Calculated properties

With r2SCAN meta-GGA, we obtain for the BiSc$_3$S$_6$ (10$\bar{1}$) surface in P2$_1$/m (terminated by S over Sc) a γ$_{surf}$ of 0.47 J m⁻².
With r²SCAN with HSE06 band edges, we obtain for V$_{Ca}$ in Ca$_6$SnO$_8$ in Fm$\bar{3}$m (in the growth environment that most promotes this defect) (remark: further charges may be stable) a defect formation energy at the valence band maximum (q = +4) of 4.11 eV, a defect formation energy at the valence band maximum (q = +3) of 3.79 eV, a defect formation energy at the valence band maximum (q = +2) of 3.47 eV, a defect formation energy at the valence band maximum (q = +1) of 4.01 eV, a defect formation energy at the valence band maximum (q = 0) of 4.96 eV and a defect formation energy at the valence band maximum (q = -1) of 4.97 eV.
Calculations on Co2PdTe2 in I4/mmm (double counting: fixed, bands: r2scan, kelvin: 600) with r²SCAN+DMFT at 600 K with a fixed double counting yield a magnetic-ion contribution to the states at the poorer edge of the DMFT gap (0 if there is no gap or a wide band sets it) of 0.00 %.
With r²SCAN+D3(BJ), we obtain for Li2TeSeO6F2 in Cm an atomic volume of 13.9 Å3/atom.
With DFT (PBEsol), we obtain for Cd$_2$PbHgSTe$_3$ in Pm an elastic Debye temperature θ$_D$ of 97.26 K.
Calculations on MgLaAg$_2$Al in I$\bar{4}$m2 with DFT (PBEsol) yield a lowest zone-center optical phonon frequency (negative if imaginary) of 80.12 1/cm.
Experiment gives CrTe2 (P-3m1) a saturation moment per atom of 0.7 μB (magnetisation). With r²SCAN+U+rVV10, we obtain for 1T-CrTe2 in P-3m1 a largest site-resolved magnetic moment of 3.27 Bohr magnetons, a magnetic polarization J of 0.00 T, an absolute spin polarisation at the Fermi level of 0.00 % and an energy change from FM to the most stable non-FM ordering of -21 meV per magnetic atom.
With r2SCAN meta-GGA, we obtain for Ba2AuGa5 in Cmcm a bare plasma frequency ω$_{pl}$ of 2.67 eV, a Fermi-surface rms average of v$_F$ of 4.08 ×10⁵ m/s, a λ × ρ$_0$ of 30.9 ×10⁻¹⁶ Ω m², a min. plasma freq. of 1.92 eV, a largest principal plasma frequency of 2.98 eV and a ρ × λ (best axis) of 24.9 ×10⁻¹⁶ Ω m².
Calculations on ordered Fe$_2$Ga$_{0.5}$Al$_{2.5}$ in Pmmm with r2SCAN meta-GGA yield a ΔE$_f$ of -0.14 eV atom⁻¹.
Calculations on Li$_2$CuTiO$_4$ in C2/m with HSE06, on the structure from r²SCAN+U yield an ε$_{inf}$ of 4.16.
Calculations on FePt$_4$Zn in P4/mmm (-1.5% biaxial strain parallel to (001)) with DFT-LDA yield a magnetic moment of 0.55 μB per atom.
Calculations on Ta$_2$WFe in P4/mmm with r2SCAN meta-GGA yield an average QTAIM charge of Ta of 0.75 e, an average QTAIM charge of W of -0.78 e and an average QTAIM charge of Fe of -0.73 e.
With CHGNet 0.3.0 (machine-learned potential), we obtain for CoNiCuSn$_2$ in P3m1 a lowest zone-center optical phonon frequency (negative if imaginary) of 62.28 1/cm.
With HSE06 hybrid DFT, we obtain for Ba$_6$Si$_2$O in P2$_1$/c a theoretical band gap E$_g$ of 0.33 eV.
With r²SCAN+rVV10, we obtain for MgHg2Cd2Te5 in I-4m2 a shear modulus G of 13.4 GPa, an E of 36.2 GPa, a Poisson's ratio ν of 0.36, a ρ$_{calc}$ of 6.22 g/cm3, a bulk modulus B of 42.0 GPa and a universal anisotropy of 1.1.
With r2SCAN meta-GGA, we obtain for Zr$_4$GaC$_2$ in Cmcm a bare plasma frequency ω$_{pl}$ of 3.36 eV, a Fermi-surface rms average of v$_F$ of 3.93 ×10⁵ m/s, a λ × ρ$_0$ of 17.9 ×10⁻¹⁶ Ω m², a min. plasma freq. of 2.48 eV, a largest principal plasma frequency of 4.35 eV and a ρ × λ (best axis) of 11.3 ×10⁻¹⁶ Ω m².
With DFT (PBEsol), we obtain for Ta$_3$VMo$_2$ in P4/mmm an elastic modulus C$_{33}$ of 344.9 GPa, an elastic modulus C$_{44}$ of 53.48 GPa, a Drude ħω_p (rms average over x, y and z) of 7.028 eV, an unscreened plasma energy in the basal plane of 7.435 eV, a ħω_p,c of 6.133 eV and a bulk resistivity × MFP, directional mean of 5.933 10⁻¹⁶ Ω m².
Calculations on the Fm$\bar{3}$m LaSe(100)/I$\bar{4}$2d MgGeAs$_2$(110) interface, lattice match 2 with r²SCAN+rVV10 yield a shortest distance across the interface of 2.93 Å and an interfacial dipole shift of -1.92 eV.
Calculations on O$_{As}$ in MgSnAsP in I2$_1$2$_1$2$_1$ (in the growth environment that most promotes this defect) with r²SCAN+rVV10 with HSE06 band edges yield a defect formation energy at the valence band maximum (q = +1) of 2.23 eV, a defect formation energy at the valence band maximum (q = 0) of 2.80 eV and a defect formation energy at the valence band maximum (q = -1) of 3.71 eV.
With r²SCAN+U, we obtain for VO(SeO$_3$) in P2$_1$/c (T = 600 K) a κ$_{ph}$ of 2.1 W/(m K), an isotopically pure lattice thermal conductivity of 2.1 W/(m K), a lattice thermal conductivity κ$_L$ for 100 nm grains of 1.9 W/(m K), a lattice heat diffusivity of 0.72 mm²/s, a volumetric heat capacity at constant volume of 2.92 MJ/(m³ K) and an anharmonic phonon linewidth as a percentage of phonon frequency (weighted by heat capacity) of 5.1.
Calculations on MgV$_3$O$_9$ in C2/c with r2SCAN meta-GGA yield an energy above the convex hull of 131 meV per atom, a cohesive energy (E$_{coh}$) of 5.57 eV atom⁻¹ and a ρ$_{calc}$ of 2.58 g/cm3.
With r2SCAN meta-GGA, we obtain for the (001) surface of Nd2AlGe6 in C2/m (remark: on (001), nearest to Ge) a ΔE‡_diss from H$_2$(g) (r²SCAN) of 0.745 eV and a TS energy for H$_2$ bond scission calculated with the r2SCAN meta-GGA of 0.74 eV.
Calculations on the junction between Hg$_x$Mg$_{1-x}$S (x = 0.125) and ZnS$_{0.5}$Se$_{0.1875}$Te$_{0.3125}$, coherently strained to (001)-oriented ZnSe with HSE06+SOC yield a conduction band offset of ZnS$_{0.5}$Se$_{0.1875}$Te$_{0.3125}$ with respect to Hg$_{0.125}$Mg$_{0.875}$S of 0.296 eV, a valence band offset of Hg$_{0.125}$Mg$_{0.875}$S with respect to ZnS$_{0.5}$Se$_{0.1875}$Te$_{0.3125}$ of -1.458 eV, a theoretical band gap E$_g$ of Hg$_{0.125}$Mg$_{0.875}$S of 3.415 eV and a theoretical band gap E$_g$ of ZnS$_{0.5}$Se$_{0.1875}$Te$_{0.3125}$ of 2.253 eV.
With r²SCAN+rVV10, we obtain for Sn$_3$Te$_3$Se in P2$_1$/m (remark: metallic, and in good metals electrons carry most of the heat) a ratio of bulk modulus to shear modulus of 2.06, a P-wave velocity V$_P$ of 3.18 km/s, a v$_t$ of 1.73 km/s, an average speed of sound of 1.93 km/s, a Θ$_D$ of 183 K and a κ$_{min}$ of 0.37 W/(m K).
With r2SCAN meta-GGA, we obtain for Mg$_5$IrAu$_2$ in Pbam a shortest Mg–Ir bond length of 2.67 Å and a shortest Mg–Au bond length of 2.79 Å.
Calculations on the junction between In$_{0.1875}$Al$_{0.125}$Ga$_{0.6875}$As and Al$_x$Ga$_{1-x}$As (x = 0.25), coherently strained to (001)-oriented GaAs with HSE06+SOC yield a conduction band offset of Al$_{0.25}$Ga$_{0.75}$As with respect to In$_{0.1875}$Al$_{0.125}$Ga$_{0.6875}$As of 0.236 eV, a valence band offset of In$_{0.1875}$Al$_{0.125}$Ga$_{0.6875}$As with respect to Al$_{0.25}$Ga$_{0.75}$As of 0.158 eV, a theoretical band gap E$_g$ of In$_{0.1875}$Al$_{0.125}$Ga$_{0.6875}$As of 1.23 eV and a theoretical band gap E$_g$ of Al$_{0.25}$Ga$_{0.75}$As of 1.62 eV.
Calculations on CaMgSi$_2$P$_4$ in I$\bar{4}$ with r2SCAN meta-GGA yield a shortest Si–P bond length of 2.22 Å, a shortest Mg–P bond length of 2.65 Å and a shortest Ca–P bond length of 2.82 Å.
Calculations on Ca$_6$Au$_3$Ge$_5$ in Cm with r2SCAN meta-GGA yield a ΔE$_f$ of -0.78 eV atom⁻¹.
With r²SCAN+rVV10 with HSE06 band edges, we obtain for Nb$_{Th}$ in Rb$_2$SrThS$_4$ in P2/m (in the growth environment that most promotes this defect) (remark: further charges may be stable) a defect formation energy E^f for a mid-gap Fermi level of 1.54 eV.
Calculations on NaBeP in P4/nmm (bands: hse06, direction: fastest, kelvin: 300, field: 100, length: 50) with ensemble Monte Carlo (on r²SCAN's valleys corrected by HSE06) (remark: with couplings borrowed from higher states) yield an electron v$_d$,max of 1.34 10⁷ cm/s, an applied field needed to bring electrons to 90% of their highest drift velocity of 160 kV/cm, a (v$_{peak}$ − v$_d$(2E_peak))/v$_{peak}$ for electrons of 12 %, an electron drift velocity v$_d$ at E = 100 kV/cm of 1.01 10⁷ cm/s, an electron ⟨E⟩ at 100 kV/cm of 0.068 eV and an electron ⟨v⟩ over the first 50 nm travelled at F = 100 kV/cm of 0.96 10⁷ cm/s.
Calculations on Ag$_4$Hg$_3$Sn$_2$Se$_9$ in P1 with r²SCAN+SOC (remark: The undoped crystal's own electrons and holes change the coefficient by 10 μV/K or more up to 10¹⁸ per cm³ at 600 K and up to 10¹⁹ at 900 K, and the second set's often at heavier doping and lower temperature too. Those values, of which some even have their sign reversed, hang on the gap, and on giving electrons and holes the same relaxation time. r2SCAN usually makes a gap too narrow. HSE06 gives these bands a gap of 0.95 eV) yield an intrinsic S at 300 K of -622 μV K⁻¹, an intrinsic S at 600 K of -362 μV K⁻¹ and an intrinsic S at 900 K of -260 μV K⁻¹.
With r²SCAN+U, we obtain for the TaVO$_4$ (001) surface in C2/m (terminated by 2 O over VO, from the bulk band edges) a surface EA of 3.63 eV.